PBE run on hexagonal Ag2O (P-3m1) finished: C13 = 98.43 GPa, C33 = 166.8 GPa, C44 = 30.01 GPa, ν_VRH = 0.393, longitudinal wave speed cL in a polycrystal = 3.776 km s⁻¹, vt (polycrystal) = 1.588 km s⁻¹
PBEsol run on RbICl2 (R-3m) finished: C13 = 7.89 GPa, C33 = 15.39 GPa, C44 = 7.03 GPa, ν_VRH = 0.315, longitudinal wave speed cL in a polycrystal = 2.245 km s⁻¹, vt (polycrystal) = 1.167 km s⁻¹
r2SCAN run on TiWC (P3m1) finished: C13 = 131.3 GPa, C33 = 500.3 GPa, C44 = 116.1 GPa, polarization-averaged intraband plasma energy = 1.562 eV, in-plane Drude plasma frequency = 1.498 eV, Drude plasma energy ħω_p along the c axis = 1.681 eV
PBEsol run on HfNbSi2 (R-3m) finished: C13 = 123.9 GPa, C33 = 182.3 GPa, C44 = 111.9 GPa, polarization-averaged intraband plasma energy = 4.093 eV, in-plane Drude plasma frequency = 4.403 eV, Drude plasma energy ħω_p along the c axis = 3.389 eV
PBEsol run on hcp Ru (P63/mmc), at 3 GPa finished: C13 = 204.6 GPa, C33 = 728.9 GPa, C44 = 211.7 GPa, ν_VRH = 0.249, longitudinal wave speed cL in a polycrystal = 7.203 km s⁻¹, vt (polycrystal) = 4.165 km s⁻¹; vs experimental value: Ru (P63/mmc) at ambient pressure: C33 = 626 GPa (single crystal, 295 K, picosecond acoustics), C44 = 181 GPa; Ru (hcp, P63/mmc) at ambient pressure: Poisson's ratio = 0.25, longitudinal speed of sound = 6530 m/s (293 K), transverse speed of sound = 3740 m/s; Ru (hexagonal, P63/mmc) at ambient pressure: C13 = 167.4 GPa (single crystal, 293 K, ultrasonic)
PBEsol run on TaMoCO (P3m1) finished: C13 = 140.4 GPa, C33 = 512.7 GPa, C44 = 78.18 GPa, Drude plasma energy ħω_p along the c axis = 2.563 eV, orientationally averaged ρλ figure of merit = 10.45 10⁻¹⁶ Ω m², bulk resistivity × MFP, basal plane = 8.075 10⁻¹⁶ Ω m²
PBEsol run on MgSiS3 (R-3) finished: C13 = 44.17 GPa, C33 = 139.7 GPa, C44 = 38.47 GPa, ν_VRH = 0.276, longitudinal wave speed cL in a polycrystal = 7.202 km s⁻¹, vt (polycrystal) = 4.008 km s⁻¹
PBEsol run on MoP (P-6m2) finished: C13 = 166.4 GPa, C33 = 517.9 GPa, C44 = 183.2 GPa, ν_VRH = 0.246, longitudinal wave speed cL in a polycrystal = 7.615 km s⁻¹, vt (polycrystal) = 4.421 km s⁻¹
r2SCAN run on NiAgRu2 (P4/mmm) finished: C13 = 182.0 GPa, C33 = 273.2 GPa, C44 = 119.3 GPa, polarization-averaged intraband plasma energy = 6.427 eV, in-plane Drude plasma frequency = 7.096 eV, Drude plasma energy ħω_p along the c axis = 4.818 eV
PBEsol run on YScIn2N4 (R-3m) finished: C13 = 98.48 GPa, C33 = 327.9 GPa, C44 = 76.82 GPa, ν_VRH = 0.276, longitudinal wave speed cL in a polycrystal = 6.731 km s⁻¹, vt (polycrystal) = 3.744 km s⁻¹
PBE run on TiMo2 (I4/mmm) finished: C13 = 118.7 GPa, C33 = 317.4 GPa, C44 = 67.16 GPa, ν_VRH = 0.306, longitudinal wave speed cL in a polycrystal = 6.080 km s⁻¹, vt (polycrystal) = 3.213 km s⁻¹
PBEsol run on rutile SnO2 (P42/mnm), at 6 GPa finished: C13 = 169.0 GPa, C33 = 437.8 GPa, C44 = 93.22 GPa, ν_VRH = 0.334; vs experimental value: SnO2 (P42/mnm) at ambient pressure: Poisson's ratio = 0.29 (single crystal, Voigt-Reuss-Hill average of ultrasonic elastic constants); SnO2 (cassiterite (rutile structure), P42/mnm) at ambient pressure: C13 = 155.5 GPa (298 K), C33 = 449.6 GPa (298 K), C44 = 103.1 GPa (298 K)
PBEsol run on α-GeTe (R3m) finished: C13 = 25.93 GPa, C33 = 57.17 GPa, C44 = 40.80 GPa, ν_VRH = 0.200, longitudinal wave speed cL in a polycrystal = 3.728 km s⁻¹, vt (polycrystal) = 2.283 km s⁻¹; vs experimental value: Poisson's ratio = 0.27 (resonant ultrasound spectroscopy at room temperature), longitudinal speed of sound = 3.3 km/s (polycrystal, resonant ultrasound spectroscopy), transverse speed of sound = 1.74 km/s (polycrystal, 300 K, resonant ultrasound)
PBEsol run on La2Se2S (P-3m1) (remark: doubtful: it relaxed to a cell whose proportions differ from the given one's by over 8%) finished: C13 = 53.64 GPa, C33 = 52.53 GPa, C44 = 37.58 GPa, ν_VRH = 0.403, longitudinal wave speed cL in a polycrystal = 3.590 km s⁻¹, vt (polycrystal) = 1.449 km s⁻¹
PBEsol run on HfZrGeSi (P4/mmm) finished: C13 = 36.61 GPa, C33 = 296.1 GPa, C44 = 22.00 GPa, polarization-averaged intraband plasma energy = 2.587 eV, in-plane Drude plasma frequency = 2.601 eV, orientationally averaged ρλ figure of merit = 36.19 10⁻¹⁶ Ω m²
PBEsol run on hexagonal La2O2S finished: C13 = 73.26 GPa, C33 = 166.3 GPa, C44 = 64.48 GPa, ν_VRH = 0.288, longitudinal wave speed cL in a polycrystal = 5.504 km s⁻¹, vt (polycrystal) = 3.005 km s⁻¹